Calculated properties

DFT-r2SCAN run on cubic perovskite SrSiO3 finished: shear modulus = 164 GPa, Young's modulus = 397 GPa
r²SCAN+D3(BJ) run on 1T-SnSe2 (#164) finished: lowest optical phonon at the zone centre (negative if imaginary) = 122.7 cm⁻¹, lattice thermal conductivity across the c axis at 300 K = 9.762 W/(m K); vs measured: thermal conductivity = 6.9 W/(m K) (single crystal, in the basal plane, 300 K, laser flash)